Q: What does HSE06 give for Rb2KSnF8 in P2/m?
A: The theoretical E_g^dir is 4.14 eV and the theoretical band-gap energy (incl. SOC) is 4.10 eV.

Q: What does HSE06 give for Cs2NbBr5Cl in I4mm?
A: The theoretical E_g^dir is 1.52 eV.

Task: estimate the HSE06 result for Li3MnPdO6 in C2.
Answer: theoretical E_g^dir 0.45 eV

In the lab, BaIn2Sb4 (Pnma) shows a band gap of 0.1 eV (approximate).
Task: estimate the HSE06 result for BaIn2Sb4 in Pnma.
Answer: theoretical E_g^dir 0.66 eV, theoretical band-gap energy (incl. SOC) 0.49 eV and theoretical minimum direct band gap with spin-orbit coupling 0.55 eV

Q: What does HSE06 give for KBaCoH6 in F-43m?
A: The theoretical E_g^dir is 4.35 eV and the theoretical band-gap energy (incl. SOC) is 4.24 eV.

Q: What does HSE06 give for K2Co(SO4)2·6H2O in P21/c?
A: The theoretical E_g^dir is 5.13 eV.

Task: estimate the HSE06 result for Bi3TaO7 in C2221.
Answer: theoretical E_g^dir 3.53 eV, theoretical band-gap energy (incl. SOC) 3.00 eV and theoretical minimum direct band gap with spin-orbit coupling 3.08 eV

Task: estimate the HSE06 result for CeV3O9 in P21/m.
Answer: theoretical E_g^dir 1.85 eV

Task: estimate the r²SCAN+rVV10 result for Rb2NiAs2 in Cmcm.
Answer: theoretical E_g^dir 0.48 eV

Q: What does HSE06 give for Sc3Ag3Sb4 in I-43d?
A: The theoretical E_g^dir is 1.00 eV, the theoretical band-gap energy (incl. SOC) is 0.69 eV and the theoretical minimum direct band gap with spin-orbit coupling is 0.89 eV.

Q: What does r2SCAN give for Sr2Pb in Pnma?
A: The theoretical E_g^dir is 0.39 eV and the theoretical band-gap energy (incl. SOC) is 0.26 eV.

Task: estimate the r²SCAN+rVV10 result for CdSc2Se4 in Fd-3m.
Answer: theoretical E_g^dir 0.86 eV

Measurements on Te0.2Se0.8 (alloy, P3121) find a band gap of 1.53 eV (film, transmittance and reflectance).
Q: What does HSE06 give for TeSe4 in Cc?
A: The theoretical E_g^dir is 1.17 eV.

Q: What does HSE06 give for SrGaPaO5 in C2/c?
A: The theoretical E_g^dir is 5.40 eV, the theoretical band-gap energy (incl. SOC) is 5.10 eV and the theoretical minimum direct band gap with spin-orbit coupling is 5.10 eV.

Task: estimate the r²SCAN+rVV10 result for SnC2O4 in C2/c.
Answer: theoretical E_g^dir 2.85 eV and theoretical band-gap energy (incl. SOC) 2.82 eV

Q: What does HSE06 give for C6H16FeN2O6P2 in P-1?
A: The theoretical E_g^dir is 3.41 eV and the theoretical band-gap energy (incl. SOC) is 3.39 eV.